Computed values

1. Cu2ZnSnS4 (I-4): PET-OMat-S (machine-learned potential) κ_l,avg (300 K) 7.754 W m⁻¹ K⁻¹, κ_L perpendicular to c at 300 K 7.829 W m⁻¹ K⁻¹, lattice thermal conductivity parallel to c (300 K) 7.604 W m⁻¹ K⁻¹, lattice thermal conductivity (κ_xx + κ_yy + κ_zz)/3 at 300 K with one isotope per element 7.829 W m⁻¹ K⁻¹ [expt.: thermal conductivity 4.72 W/(m K) (300 K), thermal conductivity 5.1 W/(m K) (single crystal, 295 K, 3-omega method)]
2. Ga2Al3N5 (I4/mmm, #139), under 2 GPa pressure: PET-OMAD-S (machine-learned potential) κ_l,avg (300 K) 23.29 W m⁻¹ K⁻¹, κ_L perpendicular to c at 300 K 25.36 W m⁻¹ K⁻¹, lattice thermal conductivity (κ_xx + κ_yy + κ_zz)/3 at 300 K with one isotope per element 23.41 W m⁻¹ K⁻¹
3. MgZn2O3 (I4/mmm, #139), under 6 GPa pressure: r²SCAN κ_l,avg (300 K) 20.04 W m⁻¹ K⁻¹, κ_L perpendicular to c at 300 K 21.93 W m⁻¹ K⁻¹, lattice thermal conductivity (κ_xx + κ_yy + κ_zz)/3 at 300 K with one isotope per element 20.46 W m⁻¹ K⁻¹
4. SrCaF4 (P4/mmm, #123): GGA-PBEsol κ_l,avg (300 K) 4.722 W m⁻¹ K⁻¹, κ_L perpendicular to c at 300 K 5.168 W m⁻¹ K⁻¹, lattice thermal conductivity parallel to c (300 K) 3.829 W m⁻¹ K⁻¹, lattice thermal conductivity (κ_xx + κ_yy + κ_zz)/3 at 300 K with one isotope per element 4.729 W m⁻¹ K⁻¹ [expt.: SrCaF4 (alloy, Fm-3m): thermal conductivity 3.38 W/(m K) (295 K)]
5. zinc-blende BP (F-43m), +4.5% shear strain between [001] and [110]: PET-OMat-S (machine-learned potential) κ_l,avg (300 K) 407.9 W m⁻¹ K⁻¹, lattice thermal conductivity (κ_xx + κ_yy + κ_zz)/3 at 300 K with one isotope per element 458.0 W m⁻¹ K⁻¹ [expt.: unstrained BP (F-43m): thermal conductivity 350 W/(m K) (300 K)]
6. B3As2Sb (P3m1, #156), under biaxial strain of -0.75% in the (10-10) plane: PET-OMat-S (machine-learned potential) κ_l,avg (300 K) 291.3 W m⁻¹ K⁻¹, κ_L perpendicular to c at 300 K 348.9 W m⁻¹ K⁻¹, lattice thermal conductivity parallel to c (300 K) 176.0 W m⁻¹ K⁻¹, lattice thermal conductivity (κ_xx + κ_yy + κ_zz)/3 at 300 K with one isotope per element 340.9 W m⁻¹ K⁻¹
7. Cu2GeS3 (Imm2, #44): PET-MAD-S 1.6 (machine-learned potential) κ_l,avg (300 K) 6.026 W m⁻¹ K⁻¹, lattice thermal conductivity (κ_xx + κ_yy + κ_zz)/3 at 300 K with one isotope per element 6.078 W m⁻¹ K⁻¹ [expt.: Cu2GeS3 (high-temperature modification, F-43m): thermal conductivity 1.2 W/(m K) (sample with excess S)]
8. Al4AsSb3 (I-42m): PET-OMAD-S (machine-learned potential) (remark: doubtful) κ_l,avg (300 K) 28.97 W m⁻¹ K⁻¹, κ_L perpendicular to c at 300 K 29.99 W m⁻¹ K⁻¹, lattice thermal conductivity parallel to c (300 K) 26.95 W m⁻¹ K⁻¹, lattice thermal conductivity (κ_xx + κ_yy + κ_zz)/3 at 300 K with one isotope per element 29.45 W m⁻¹ K⁻¹
9. Bi2OS2 (Cmc2_1, #36): PET-OMat-S (machine-learned potential) κ_l,avg (300 K) 1.040 W m⁻¹ K⁻¹, lattice thermal conductivity (κ_xx + κ_yy + κ_zz)/3 at 300 K with one isotope per element 1.041 W m⁻¹ K⁻¹
10. MgSiO3 (R3c), at 4.5 GPa: PET-OMat-S (machine-learned potential) κ_l,avg (300 K) 17.97 W m⁻¹ K⁻¹, κ_L perpendicular to c at 300 K 18.40 W m⁻¹ K⁻¹, lattice thermal conductivity parallel to c (300 K) 17.10 W m⁻¹ K⁻¹, lattice thermal conductivity (κ_xx + κ_yy + κ_zz)/3 at 300 K with one isotope per element 18.25 W m⁻¹ K⁻¹ [expt.: MgSiO3 (enstatite, Pbca) at ambient pressure: thermal conductivity 4.34 W/(m K) (293 K)]